Simulation summary

At the r2SCAN shifted to the HSE06 gap level, La3WN5 (I4/mcm) shows a refractive index perpendicular to the c axis at 589 nm of 3.07 and a real part of the refractive index for E ∥ c at 589 nm of 3.20.
According to r2SCAN+rVV10 shifted to the HSE06 gap, RbCuCl4 (C2/c) has a n at 589 nm along the indicatrix axis 3° from the crystallographic c axis of 2.49, a refractive index along the b axis at 589 nm of 2.79 and a refractive index at 589 nm for light polarized almost perpendicular to the bc plane of 3.44.
At the r2SCAN shifted to the HSE06 gap level, BeAlH5 (P2_1) shows a n at 589 nm along the indicatrix axis 16° from the crystallographic c axis of 1.82, a n (λ = 589 nm, E at 13° to a) of 1.84 and a refractive index along the b axis at 589 nm of 1.87.
According to r2SCAN shifted to the HSE06 gap, Tl2TiW3O12 (R-3m) has a refractive index perpendicular to the c axis at 589 nm of 2.41 and a real part of the refractive index for E ∥ c at 589 nm of 2.52.
At the r2SCAN shifted to the HSE06 gap level, RuS3O9 (Cc) shows a n at 589 nm along the indicatrix axis 11° from the crystallographic c axis of 1.87, a refractive index along the b axis at 589 nm of 1.93 and a n (λ = 589 nm, E at 51° to a) of 2.38.
According to r2SCAN+U shifted to the HSE06 gap, Mg4FeO5 (P-1) has a refractive index at 589 nm approximately along c* of 1.81, a n (λ = 589 nm, E at 42° to a) of 1.82 and a refractive index at 589 nm in a direction 43° from the b axis of 1.84.
According to r2SCAN+U shifted to the HSE06 gap, CsSnMoF6 (Imma) has an a-axis refractive index at 589 nm of 1.74, a refractive index along the b axis at 589 nm of 1.70 and a real part of the refractive index for E ∥ c at 589 nm of 1.73.
At the r2SCAN+rVV10 shifted to the HSE06 gap level, C4H4N2 (Pna2_1) shows an a-axis refractive index at 589 nm of 1.83, a refractive index along the b axis at 589 nm of 1.85 and a real part of the refractive index for E ∥ c at 589 nm of 1.54.
According to r2SCAN shifted to the HSE06 gap + SOC, Na2Pb3Br8 (C2/m) has a n (λ = 589 nm, E at 32° to a) of 2.20, a refractive index along the b axis at 589 nm of 2.21 and a n at 589 nm along the indicatrix axis 33° from the crystallographic c axis of 2.21.
According to r2SCAN+U+rVV10 shifted to the HSE06 gap, VO(HPO4)·4H2O (P-1) has a n(589 nm, E nearly ⊥ ac) of 1.57, a n (λ = 589 nm, E at 5° to a) of 1.60 and a refractive index at 589 nm approximately along c* of 1.73.
At the r2SCAN+rVV10 shifted to the HSE06 gap level, Na3Ba2US6 (C2/m) shows a refractive index at 589 nm normal to the ab plane of 2.18, a refractive index along the b axis at 589 nm of 2.25 and an a-axis refractive index at 589 nm of 2.26.
According to r2SCAN shifted to the HSE06 gap, Y2Ti2O7 (C2/m) has a refractive index at 589 nm approximately along c* of 1.93, a refractive index along the b axis at 589 nm of 1.95 and a n (λ = 589 nm, E at 4° to a) of 1.96. As measured, Y2Ti2O7 (Fd-3m) has a refractive index of 2.34 (quoted bulk value).
At the r2SCAN shifted to the HSE06 gap level, LiAuP2 (Cc) shows a refractive index along the b axis at 589 nm of 4.23, a n at 589 nm along the indicatrix axis 23° from the crystallographic c axis of 4.24 and a n (λ = 589 nm, E at 55° to a) of 4.66.
At the r2SCAN shifted to the HSE06 gap level, SrZrV2O8 (C2/m) shows a refractive index along the b axis at 589 nm of 1.98, a refractive index at 589 nm for light polarized almost perpendicular to the bc plane of 1.98 and a n at 589 nm along the indicatrix axis 4° from the crystallographic c axis of 2.04.
At the r2SCAN+rVV10 shifted to the HSE06 gap level, GaSe2 (P-1) shows a n (λ = 589 nm, E at 25° to a) of 2.60, a n at 589 nm along the indicatrix axis 32° from the crystallographic c axis of 2.71 and a refractive index at 589 nm in a direction 47° from the b axis of 2.89.
According to r2SCAN+rVV10 shifted to the HSE06 gap, SbH3SO4F6 (P-1) has a refractive index at 589 nm in a direction 30° from the b axis of 1.47, a n at 589 nm along the indicatrix axis 34° from the crystallographic c axis of 1.48 and a n (λ = 589 nm, E at 10° to a) of 1.51.
At the r2SCAN+U shifted to the HSE06 gap level, RbSrVF6 (Imma) shows an a-axis refractive index at 589 nm of 1.44, a refractive index along the b axis at 589 nm of 1.48 and a real part of the refractive index for E ∥ c at 589 nm of 1.48.
At the r2SCAN+rVV10 shifted to the HSE06 gap level, C16H13NO3 (P-1) shows a refractive index at 589 nm in a direction 28° from the b axis of 1.55, a n (λ = 589 nm, E at 29° to a) of 2.09 and a n at 589 nm along the indicatrix axis 40° from the crystallographic c axis of 2.55.
According to r2SCAN shifted to the HSE06 gap, SrY2PdO5 (P4/mbm) has a refractive index perpendicular to the c axis at 589 nm of 2.12 and a real part of the refractive index for E ∥ c at 589 nm of 2.20.
According to r2SCAN+rVV10 shifted to the HSE06 gap, Rb2KBi2Cl9 (P321) has a refractive index perpendicular to the c axis at 589 nm of 1.92 and a real part of the refractive index for E ∥ c at 589 nm of 1.93.
According to r2SCAN shifted to the HSE06 gap, NaGaPH (P3m1) has a refractive index perpendicular to the c axis at 589 nm of 2.80 and a real part of the refractive index for E ∥ c at 589 nm of 2.38.